Calculated properties

1. tetragonal Ba2TiO4 (space group I4/mmm, No. 139): hybrid DFT (HSE06) computed E_gap 3.29 eV
2. orthorhombic Ba4Sn3O10 (space group Cmce, No. 64): hybrid DFT (HSE06) computed E_gap 4.66 eV
3. orthorhombic Mg2GaSbN4 (space group Pmn21, No. 31): hybrid DFT (HSE06) computed E_gap 2.64 eV
4. tetragonal CdBeS2 (space group I-42d, No. 122): hybrid DFT (HSE06) computed E_gap 3.55 eV
5. MgTeSe (Se fraction 0.896) (space group P63mc, No. 186), random mixed crystal: hybrid DFT (HSE06) computed E_gap 3.29 eV
6. monoclinic AgPdP2O7 (space group C2, No. 5): hybrid DFT (HSE06) computed E_gap 0.86 eV
7. Hf(H2PO4)(PO4)·2H2O (space group P21): hybrid DFT (HSE06) computed E_gap 7.31 eV
8. tetragonal Ru5Ir (space group P4/mmm, No. 123): DFT (PBEsol) computed E_gap 0.00 eV
9. tetragonal HfZr4C4O (space group I4/mmm, No. 139): DFT (r2SCAN) computed E_gap 0.00 eV
10. orthorhombic CaTiO3 (space group Pnma, No. 62): DD-r2SCANH computed E_gap 4.35 eV; vs experiment: band gap = 3.4 eV (ceramic, approximate)
11. cochromite (CoCr2O4): r2SCAN0 computed E_gap 5.32 eV; vs experiment: band gap = 2.5 eV (single crystal, 10 K, optical conductivity onset from reflectivity)
12. Na2Ti4O9 (space group P-3c1): r2SCAN+rVV10 computed E_gap 3.57 eV